| formula | symmetry | case | experiment | theory | result |
|---|---|---|---|---|---|
| InAlO3 | R-3c | - | - | DFT (PBEsol) | hole effective mass mh* harmonically averaged over directions 1.736 m_e; Voigt–Reuss–Hill shear modulus 76.27 GPa; polycrystalline Young's modulus (Hill) 202.6 GPa; elastic modulus C11 328.7 GPa; elastic modulus C12 229.2 GPa |
| KMnVO4 | I-4 | - | - | r2SCAN+U | net spin moment 0.00 μB per atom |
| Ba-I | - | ε_[111] = -2.4%, uniaxial | unstrained Ba (Im-3m): band gap 0 eV (a metal, no gap) | optB86b-vdW | calculated electronic band gap 0.00 eV |
| MgPdF6 | R-3 | - | - | r2SCAN meta-GGA | Fröhlich electron–LO-phonon coupling constant α for the conduction band 6.17; Fröhlich polaron coupling constant αh of valence-band holes 4.89; large hole polaron binding energy 331.5 meV; ⟨ħω_LO⟩ 63 meV; high-frequency dielectric constant ε∞ used in the polaron model 2.80 |